First-principles data

r2SCAN+rVV10 run on KSeCN (No. 2) finished: phonon frequency ω of the strongest Raman-active mode with ω > 50 cm⁻¹ = 2111 cm⁻¹, Raman efficiency of the most intense line above 50 cm⁻¹ = 179.5 10⁻⁹ per cm and steradian, total Raman efficiency S_tot for shifts above 50 cm⁻¹ without LO lines = 944.8 10⁻⁹ per cm and steradian, contribution of the strongest Raman mode to the total peak area above 50 cm⁻¹ (without longitudinal optical modes) = 19 %, highest Γ-point phonon frequency without LO–TO splitting = 2114 cm⁻¹; vs measured: KSeCN (P21/c): highest zone-centre phonon = 2074 cm⁻¹ (powder, Raman)
r2SCAN+D4 run on SbAsO2F2 (No. 2) finished: phonon frequency ω of the strongest Raman-active mode with ω > 50 cm⁻¹ = 531 cm⁻¹, Raman efficiency of the most intense line above 50 cm⁻¹ = 208.4 10⁻⁹ per cm and steradian, total Raman efficiency S_tot for shifts above 50 cm⁻¹ without LO lines = 864.0 10⁻⁹ per cm and steradian, contribution of the strongest Raman mode to the total peak area above 50 cm⁻¹ (without longitudinal optical modes) = 24 %, highest Γ-point phonon frequency without LO–TO splitting = 752 cm⁻¹